Calculated properties

* BaHLuO2 in Imma, orthorhombic: r2SCAN+U ΔSCF, scaled to measurement estimated energy of Ce³⁺'s lowest 4f-5d absorption 1.88 eV
* Gd2O10Rb5Sc3 in C2/m, monoclinic: r2SCAN+U ΔSCF, scaled to measurement estimated energy of Ce³⁺'s lowest 4f-5d absorption 1.95 eV
* δ′-O3SiSr: r2SCAN+U ΔSCF, scaled to measurement estimated energy of Ce³⁺'s lowest 4f-5d absorption 3.78 eV
* C2Gd2O7 in P321, trigonal: PBEsol ΔSCF, scaled to measurement (remark: in a strongly distorted host) estimated energy of Ce³⁺'s lowest 4f-5d absorption 3.96 eV